Simulation summary

Q: What does HSE06 give for the (010) surface of ZnCd2Hg3S3Te3 [Cm] (13.0 Å film)?
A: The calculated smallest direct gap is 1.319 eV.

Task: estimate the PBE result for hexagonal La2O3 [P-3m1, trigonal] (under biaxial strain of +1.5% in the (10-10) plane) (remark: doubtful).
Answer: hole mass (harmonic mean over directions) 1.508 m_e

Q: What does HSE06 give for GeO2 [Pa-3, cubic]?
A: The calculated band gap is 3.06 eV.
When GeO2 (rutile, P42/mnm) is measured, the optical gap is 5.35 eV (direct-allowed transition).

Q: What does PBE+D3(BJ) give for the (010) surface of In3PAsSb [Imm2] (8.9 Å film)?
A: The surface electron affinity is 4.05 eV.

Task: estimate the r²SCAN+U result for TlNbF6 [Fm-3m].
Answer: density 3.26 g/cm³

Q: What does MEAM (force field) give for wurtzite AlN (pressure: 8 GPa)?
A: The volume is 10.1 Å³ per atom.
Measurements on AlN (P63mc) at ambient pressure find a volume of 10.43 Å³/atom (diffraction).

Task: estimate the PBEsol result for Sc3Ti2Sb3 [P63/mcm, hexagonal].
Answer: net moment 0.00 μB per atom

Task: estimate the PBE result for HfTaIr [P4/nmm, tetragonal].
Answer: density 16.24 g/cm³, energy above competing phases 234 meV/atom, cohesive energy 7.72 eV/atom and states at Fermi level 1.32 per eV per atom